Calculated properties

NaAlGe3O8 (space group R-3m); HSE06; Young's modulus E from the HSE06 hybrid functional 245 GPa; elastic shear modulus μ at the HSE06 level 100 GPa; bulk modulus calculated with the HSE06 hybrid functional 145 GPa; specific modulus 50.6 GPa cm³/g
Sr2SnO4 (space group P42/ncm); HSE06; Young's modulus E from the HSE06 hybrid functional 148 GPa; rigidity modulus 57.1 GPa; bulk modulus calculated with the HSE06 hybrid functional 121 GPa; Poisson ratio ν of the polycrystalline aggregate 0.297 [measured: Sr2SnO4 (I4/mmm): bulk modulus = 122 GPa (powder, synchrotron XRD in a diamond anvil cell)]